First-principles data

DFT-PBEsol predicts that sphalerite (zinc sulfide) ((001) in-plane biaxial strain of +1.2%) (remark: without LO-TO splitting) has a highest Γ-point phonon frequency of 277 cm-1. In experiments on unstrained ZnS (F-43m), the highest zone-centre phonon is 278 cm⁻¹ (at 16 K, by Raman scattering).

DFT (r2SCAN) gives Rh3Sb (No. 221) a modulus of rigidity (G) of 113 GPa and a modulus of elasticity of 291 GPa.

r²SCAN+rVV10 predicts that RbInSb2Te4 (No. 166) has a calculated density of 5.77 g/cm^3, an energy relative to competing phases of 106 meV/atom and a cohesive energy per atom of 2.78 eV per atom.

hybrid DFT (HSE06) predicts that CaBr2O4 (Fddd) has a calculated band-gap energy of 2.93 eV.

DFT (r2SCAN) gives Hf (Fm-3m) a D(E) averaged from about 0.2 eV below to about 0.2 eV above EF of 1.344 states/eV per atom, an average vF of 4.633 10⁵ m/s, a ħω_p (directional average) of 6.095 eV, an orientation-averaged ρλ product of 6.786 10⁻¹⁶ Ω m² and a total energy relative to the hexagonal close-packed (A3) phase of 86.03 meV/atom.

DFT (r2SCAN) gives CsPaF6 (R-3) a highest Γ-point phonon frequency without LO–TO splitting of 592 cm-1, a dominant Raman peak position (120–400 cm⁻¹ window) of 204 cm-1, a Raman efficiency of the most intense line between 120 and 400 cm⁻¹ of 33.4 10⁻⁹ per cm and steradian, a Raman efficiency summed over all non-longitudinal modes between 120 and 400 cm⁻¹ of 57.4 10⁻⁹ per cm and steradian and a peak area of the strongest Raman mode in the 120–400 cm⁻¹ region normalized to the area of the entire spectrum of 26 %.

r²SCAN+rVV10 gives Eu3PbN (No. 221) a calculated density of 8.91 g/cm^3, an energy relative to competing phases of -117 meV/atom, a cohesive energy per atom of 4.05 eV per atom and an electronic density of states at the Fermi level N(EF) of 1.88 per eV per atom.

DFT (r2SCAN) gives Ta2Si (I4/mcm) (+3% biaxial strain in the (110) plane) a volume per atom of 16.7 A^3/atom.

Quantum ESPRESSO (PBE, charged gate) gives CH3|Ge2|Cl at +1.2% strain with 6×10¹² holes per cm² a Stark shift of the band gap of -19 meV.

DFT (r2SCAN) predicts that Lu2HgTiO6 (R3) has a net magnetization of 0.00 μ_B/atom.

r²SCAN+rVV10 predicts that InAl4As5 (No. 5) has a calculated density of 4.19 g/cm^3, an energy relative to competing phases of 5 meV/atom and a cohesive energy per atom of 3.85 eV per atom.

a fit to the RPA's screening (on r²SCAN's bands) predicts that hafnium disulfide (HfS2) (No. 186) has an inverse range of the dielectric screening of 1.29 Å⁻¹.

DFT-PBE gives γ-MoC (P-6m2) (at 2.5 GPa) a lowest optical-branch frequency at the BZ center (negative for an imaginary mode) of 530.9 cm-1.

DFT (r2SCAN) gives LaTc3Si2 (No. 191) a calculated density of 7.82 g/cm^3, a cohesive energy per atom of 5.74 eV per atom and an electronic density of states at the Fermi level N(EF) of 1.03 per eV per atom.

HSE06@PBE gives NaSbSeTe (R3m) a calculated Eg (direct) of 1.653 eV.

optB86b-vdW predicts that NbS2Cl2 (No. 12) has a net magnetization of 0.00 μ_B/atom.

PBE+D3(BJ) predicts that Br substituting for S (next to 3 In) in InGaS2 (P-6m2) (25% Br) has a calculated energy gap between occupied and unoccupied states of 0.000 eV.

hybrid DFT (HSE06) predicts that Na2AgTaSe4 (No. 111) has a calculated band-gap energy of 2.89 eV.

DFT (r2SCAN) gives BaLu3ZrN5 (R3m) a volume per atom of 14.4 A^3/atom.

DFT-PBE predicts that Na2NiPdF6 (I4/m) has a site magnetic moment (max.) of 1.43 μ_B and a spontaneous magnetization of 0.00 T.

DFT (r2SCAN) gives In3PTe2 (No. 160) a net magnetization of 0.00 μ_B/atom.

DFT-PBEsol predicts that ringwoodite (magnesium orthosilicate) (pressurized to 7.5 GPa) has a lowest optical-branch frequency at the BZ center (negative for an imaginary mode) of 211.2 cm-1, an average κL at 300 K of 45.15 W/(m·K) and an isotopically pure lattice thermal conductivity κ_pure at 300 K, averaged over x, y and z of 46.86 W/(m·K). When Mg2SiO4 (forsterite, Pnma) at ambient pressure is measured, the thermal conductivity is 5.1 W/(m K) (average value).

hybrid DFT (HSE06) predicts that perovskite strontium germanate has a volume per atom of 10.9 A^3/atom. In experiments on SrGeO3 (C2/c), the volume is 15.91 Å³/atom (293 K, diffraction).

r²SCAN+D4 predicts that LaZnGeI (No. 164) has a volume per atom of 29.3 A^3/atom.